Simulation summary

amorphous Si37Hf36Al27 oxide by r2SCAN with HSE06's shift (remark: a learned potential made the glass) => calculated Tauc gap 5.973 eV, refractive index at 633 nm 1.743
cubic AlSb (aluminium antimonide) in F-43m by PBEsol, at 300 K with vibrations, on the crystal relaxed again in that => volume 29.4 Å³ per atom [observed: volume = 28.86 Å³/atom (diffraction)]
rhombohedral La$_2$IrAg in R3m by DFT (PBEsol) => bulk modulus 57 GPa
orthorhombic La$_2$GaSi in Amm2 by DFT (r2SCAN) => field gradient Vzz (Ga) 4.35 ×10²¹ V/m², field gradient's asymmetry (Ga) 0.98, quadrupole coupling size (Ga) 18.0 MHz, highest NQR line (Ga) 10.3 MHz, field gradient Vzz (Si) -2.14 ×10²¹ V/m², field gradient's asymmetry (Si) 0.80